Calculated properties

BEEF-vdW run on Y6BiSe5 (space group C2/m) finished: density of states within about 0.4 eV of the Fermi level = 0.472 states/eV per atom
r2SCAN+rVV10 run on Sn2TaSe6 (space group C2/m) finished: absorption of a small sphere in water (400 to 700 nm) = 14 μm²/μm³, absorption of a small sphere in water (700 to 1350 nm) = 4.3 μm²/μm³
r2SCAN meta-GGA run on TiVIr2 (space group Amm2, orthorhombic) finished: nearest neighbours (Ti–V) = 2.54 Å, nearest neighbours (Ti–Ir) = 2.65 Å
r2SCAN+rVV10 run on RbAu3Se2 (space group P-3m1, trigonal) finished: rms displacement along one axis at 298 K (Rb) = 0.197 Å, rms displacement along one axis at 298 K (Au) = 0.169 Å, rms displacement along one axis at 298 K (Se) = 0.160 Å
HSEsol run on Mg3ZnGa4 (space group P-1, triclinic), Ga_Mg⁰ (12-fold site), simulation box of 32 atoms finished: density of states within about 0.4 eV of the Fermi level = 0.303 states/eV per atom
r2SCAN+rVV10 with HSE06 band edges run on Rb2CdCl4 (space group I4/mmm, tetragonal), Li_Cd (remark: further charges may be stable) finished: zero phonon line (electron capture at charge 0) = 2.86 eV, relaxation energy (electron capture at charge 0) = 1.80 eV, mean phonon energy (electron capture at charge 0) = 26 meV, lower bound on the Huang Rhys factor (electron capture at charge 0) = 68.4, classical barrier to nonradiative capture (electron capture at charge 0) = 0.16 eV, emission peak if radiative (electron capture at charge 0) = 1.06 eV
HSE06 hybrid DFT run on interfacial O interstitial, PtSi(110) on Si0.5Ge0.5(111), incorporated dose: 1.25x10^14 at/cm2 (remark: another sort of site lies lower; the Fermi level reaches a band edge; an idealized interface; the same calculation in r2SCAN failed its lab check) finished: shift of the electron barrier (doped less clean) = -0.12 eV
r2SCAN meta-GGA run on Na3AlAs2 (space group Ibam, orthorhombic), at a temperature of 300 K finished: lattice thermal conductivity = 1.3 W/(m K), isotopically pure lattice thermal conductivity = 1.3 W/(m K), lattice thermal conductivity in 100 nm grains = 1.1 W/(m K), lattice thermal diffusivity = 0.81 mm²/s, isochoric heat capacity = 1.62 MJ/(m³ K), heat capacity weighted anharmonic linewidth percent of frequency = 4.7
MACE-MPA-0 (machine-learned potential) run on BeHg2ZnTe4 (space group R3m, rhombohedral), biaxially strained by +1.2% in the (10-10) plane finished: lowest optical phonon at the zone centre (negative if imaginary) = 21.01 cm⁻¹
r2SCAN meta-GGA run on Hf0.5Ti0.5P2 (space group Pnma, orthorhombic), substitutionally disordered alloy finished: energy of formation = -0.93 eV per atom
r2SCAN meta-GGA run on Mg2Pd5Sn (space group Pbam, orthorhombic) finished: permittivity at 633 nm (ε1) = -12, permittivity at 633 nm (ε2) = 20
r2SCAN meta-GGA run on LaIrCuGa5 (space group Imm2, orthorhombic) finished: interband ε2 (0.5 eV) = 72, interband ε2 (0.75 eV) = 54, interband ε2 (1 eV) = 44, interband ε2 (1.25 eV) = 32, interband ε2 (1.5 eV) = 23, interband ε2 (2 eV) = 23
r2SCAN meta-GGA run on CePt (space group Cmcm) finished: volume = 24.1 Å³ per atom [experiment: volume = 23.78 Å³/atom (diffraction)]
RPBE run on Pd2GeIrTe2(001) surface (space group Pnma, orthorhombic), slab: large finished: adsorption energy of H by RPBE = -0.08 eV, adsorption energy of S by RPBE = 0.11 eV, adsorption energy of H less that of S by RPBE = -0.19 eV
r2SCAN+rVV10 run on NH4SbF6 (space group C2/c, monoclinic) finished: field gradient Vzz (N) = -0.173 ×10²¹ V/m², field gradient's asymmetry (N) = 0.27, quadrupole coupling size (N) = 0.086 MHz, highest NQR line (N) = 0.070 MHz, field gradient Vzz (Sb) = -2.49 ×10²¹ V/m², field gradient's asymmetry (Sb) = 0.70
r2SCAN+rVV10 with HSE06 band edges run on GaSe (space group C2/m, monoclinic), As_Se, Wyckoff 4i, x = 0.34, y = 0, z = 0.32, growth conditions giving the defect its lowest formation energy finished: formation energy with Fermi level in mid gap = 0.51 eV